Computed values

HSE06 run on cubic Ga1 Nb1 O4 (space group F4̄3m, No. 216) finished: lowest optical phonon at the zone centre (negative if imaginary) = 37.90 cm⁻¹
LDA run on tetragonal F1 H2 Rb1 Sr1 (space group P4/mmm, No. 123) finished: lowest optical phonon at the zone centre (negative if imaginary) = -114.2 cm⁻¹, mean electronic relative permittivity = 2.917, long-wavelength refractive index (mean over directions) = 1.708, birefringence (extraordinary less ordinary index) = -0.049
PBEsol run on tetragonal Ag1 Cu1 Pt1 (space group P4/nmm, No. 129) finished: lowest optical phonon at the zone centre (negative if imaginary) = 65.28 cm⁻¹
r2SCAN run on TaVSn (space group Imma) finished: lowest optical phonon at the zone centre (negative if imaginary) = 50.67 cm⁻¹
EAM (force field) run on orthorhombic Au1 Cu2 Zr1 (space group Pmm2, No. 25) (remark: doubtful: it relaxed to a cell whose proportions differ from the given one's by over 8%) finished: lowest optical phonon at the zone centre (negative if imaginary) = 101.6 cm⁻¹
r2SCAN run on K5H4Br (space group Immm), on the lattice of K5H4Cl finished: lowest optical phonon at the zone centre (negative if imaginary) = -29.31 cm⁻¹, mean electronic relative permittivity = 2.573, long-wavelength refractive index (mean over directions) = 1.604
r²SCAN+D3(BJ) run on trigonal S6 Ta1 Zr2 (space group P3̄m1, No. 164) finished: lowest optical phonon at the zone centre (negative if imaginary) = 23.96 cm⁻¹
r²SCAN+D3(BJ)-ATM run on orthorhombic LaScO₃ (space group Pnma, No. 62), under uniaxial strain of -1.2% in the [010] direction finished: lowest optical phonon at the zone centre (negative if imaginary) = 92.52 cm⁻¹, mean electronic relative permittivity = 4.638, long-wavelength refractive index (mean over directions) = 2.154 [lab value: LaScO3 (Pnma): refractive index = 2.11 (film, ellipsometry at 400 nm)]